Q: What does PET-OMAD-S (machine-learned potential) give for Ag1 Al3 (Pm-3m)?
A: The compression modulus is 91 GPa.

Q: What does DFT-r2SCAN give for Nd3 Os2 P6 Ru4 (I-4m2)?
A: The compression modulus is 104 GPa.

Q: What does PET-OMAD-S (machine-learned potential) give for AuTa (P4/mmm)?
A: The compression modulus is 203 GPa.

Task: estimate the DFT-r2SCAN result for Fe4 P2 Sc1 (P4_2/mnm).
Answer: compression modulus 130 GPa

Q: What does PET-OMAD-S (machine-learned potential) give for fcc Ca (Fm-3m)?
A: The compression modulus is 18 GPa.
Experiment gives it a bulk modulus of 17.4 GPa (isothermal, piston-cylinder compression).

Task: estimate the DFT-PBEsol result for In1 P1 (+1% biaxial strain parallel to (110)).
Answer: compression modulus 63 GPa
Measurements on unstrained In1 P1 (F-43m) find a bulk modulus of 71 GPa (from measured elastic constants).

Task: estimate the r2SCAN+rVV10 result for ZrMoO2(PO4)2 (P4/n).
Answer: compression modulus 65 GPa

Task: estimate the DFT-PBEsol result for B1 BaS (+1.5% biaxial strain parallel to (111)).
Answer: compression modulus 43 GPa
Experiment gives BaS (Fm-3m) a bulk modulus of 55.1 GPa (high-pressure X-ray diffraction).

Task: estimate the r2SCAN+rVV10 result for KAg2AcTe4 (I4mm).
Answer: compression modulus 33 GPa

Q: What does DFT-r2SCAN give for C1 Hf2 N2 Zr1 (P3m1)?
A: The compression modulus is 256 GPa.

Task: estimate the PET-OMAD-S (machine-learned potential) result for γ-CuI.
Answer: compression modulus 49 GPa
In experiments on it, the bulk modulus is 35.5 GPa.

Task: estimate the DFT-PBEsol result for As1 La2 P1 (P4/mmm).
Answer: compression modulus 74 GPa

Q: What does GFN1-xTB (tight binding) give for Cu (Fm-3m)?
A: The compression modulus is 72 GPa.
As measured, it has a bulk modulus of 137 GPa.

Task: estimate the DFT-PBEsol result for Li1 Zn3 (P6_3/mmc).
Answer: compression modulus 72 GPa

Task: estimate the DFT-PBE result for tetragonal TiH2.
Answer: compression modulus 140 GPa
In experiments on it, the bulk modulus is 142 GPa (powder, synchrotron X-ray diffraction to 90 GPa).

Task: estimate the PBEsol+D3 result for Mg3 S1 Te2 (I-4m2).
Answer: compression modulus 48 GPa

Q: What does MACE-MPA-0 (machine-learned potential) give for Hf1 N2 Ti1 (P-6m2)?
A: The compression modulus is 261 GPa.

Task: estimate the r2SCAN+rVV10 result for NaF2 (C2/m).
Answer: compression modulus 40 GPa

Task: estimate the DFT-PBEsol result for B2 Ru1 (Fddd).
Answer: compression modulus 319 GPa
Measurements on B2 Ru1 (Pmmn) find a bulk modulus of 281 GPa (X-ray diffraction under pressure).

Q: What does DFT-r2SCAN give for B2 Ca1 O4 (I-4)?
A: The compression modulus is 166 GPa.

Q: What does DFT-r2SCAN give for B3 Mo5 (I4/mcm) (NSP calculation)?
A: The compression modulus is 310 GPa.

Q: What does DFT (LDA) give for As1 Ga1 P1 Tl1 (R3m)?
A: The compression modulus is 67 GPa.

Q: What does DFT-PBEsol give for pyrite-type OsSe2?
A: The compression modulus is 182 GPa.

Task: estimate the DFT-r2SCAN result for BaSc2OF6 (Cmmm).
Answer: compression modulus 97 GPa

Task: estimate the PET-OMAD-S (machine-learned potential) result for Os1 S2 (Pnnm).
Answer: compression modulus 170 GPa

Q: What does PET-OMAD-S (machine-learned potential) give for Mo2 O8 Pb1 Sr1 (I-4)?
A: The compression modulus is 69 GPa.

Q: What does DFT-PBE give for Mg1 O3 V1 (P-1)?
A: The compression modulus is 163 GPa.

Q: What does DFT-PBE give for B4 Ge1 Hf3 (P-6m2)?
A: The compression modulus is 195 GPa.

Q: What does DFT-PBEsol give for Cd1 Te2 Zn1 (P-4m2)?
A: The compression modulus is 46 GPa.

Task: estimate the DFT-PBE result for Er1 Si1 (Cmcm).
Answer: compression modulus 95 GPa

Task: estimate the PET-OMAD-S (machine-learned potential) result for AlB2-type TaB2 (P6/mmm).
Answer: compression modulus 268 GPa
When TaB2 (P6/mmm) is measured, the bulk modulus is 336.3 GPa (AlB2-type hexagonal, powder, equation of state from high-pressure X-ray diffraction).

Task: estimate the DFT-PBEsol result for Ga1 P1 (-0.5% biaxial strain parallel to (001)).
Answer: compression modulus 87 GPa
In experiments on unstrained Ga1 P1 (cubic, F-43m), the bulk modulus is 89 GPa.